Q: What does r2SCAN meta-GGA give for Y₄Al₃Sn (Pmm2, No. 25)?
A: The calculated E_gap is 0.0 eV.

Task: estimate the r2SCAN+rVV10 result for Dy6NiCl10 (P-1) (remark: 4f levels left out).
Answer: calculated E_gap 0.5 eV

Q: What does r2SCAN meta-GGA give for FrCuGaF₆ (Imma, No. 74)?
A: The calculated E_gap is 1.2 eV.

Q: What does r2SCAN+rVV10 give for Rb₂PbSnCl₆ (P2₁/c, No. 14)?
A: The calculated E_gap is 2.2 eV.

Q: What does HSE06+D3(BJ) give for Mo₃S₂Se₄ (Cm, No. 8)?
A: The calculated E_gap is 1.4 eV.

Task: estimate the HSE06 hybrid DFT result for Rb₂Fe₂US₄ (C2/m, No. 12).
Answer: calculated E_gap 0.0 eV

Q: What does HSEsol give for In₃B₂As₅ (Imm2, No. 44)?
A: The calculated E_gap is 0.6 eV.

Q: What does HSE06 hybrid DFT give for Pd₂NiSb₆ (101̄0) (P3̄1m, No. 162) (22.9 Å thick layer)?
A: The calculated E_gap is 0.0 eV.

As measured, PbBi2Nb2O9 (Cmc21) has a band gap of 2.88 eV.
Q: What does G0W0 with spin-orbit coupling give for paraelectric lead bismuth niobate?
A: The calculated E_gap is 2.5 eV.

Q: What does vdW-DF-cx give for Fe₃CoNi (Cmcm, No. 63)?
A: The calculated E_gap is 0.0 eV.

Experiment gives Cs2PtCl6 (Fm-3m) at ambient pressure an optical gap of 2.16 eV (powder).
Task: estimate the HSE06@PBE result for vacancy-ordered double perovskite Cs2PtCl6 (Fm-3m) (at 2 GPa).
Answer: calculated E_gap 3.1 eV

Q: What does DD-RSH-CAM with spin-orbit coupling give for hexagonal barium dichloride?
A: The calculated E_gap is 7.4 eV.

Task: estimate the GAM result for Y₄HfC₅ (I4/m, No. 87).
Answer: calculated E_gap 0.0 eV

Q: What does HSE06 hybrid DFT give for Tl2BrCl (Fm-3m)?
A: The calculated E_gap is 2.5 eV.

Q: What does PBEsol+DMFT give for Zr₅FeZn₄ (P4/mmm, No. 123)?
A: The calculated E_gap is 0.0 eV.

Q: What does HSE06 hybrid DFT give for BaWN3 (P2)?
A: The calculated E_gap is 1.7 eV.